Simulation summary

| Compound | Symmetry | System | Method | Result | observed |
|---|---|---|---|---|---|
| PbTe2 | Pa-3 | - | HSEsol | calculated minimum direct energy gap 1.077 eV | - |
| SrCuSF | P4/nmm | -2.4% uniaxial strain along [001] | HSE06 | calculated minimum direct energy gap 2.903 eV; median energy of optical transitions 7.732 eV; E_strained − E_unstrained 2.315 meV atom⁻¹; uniaxial stress σ (positive in tension) -1.580 GPa | unstrained SrCuSF (P4/nmm): band gap = 3.1 eV |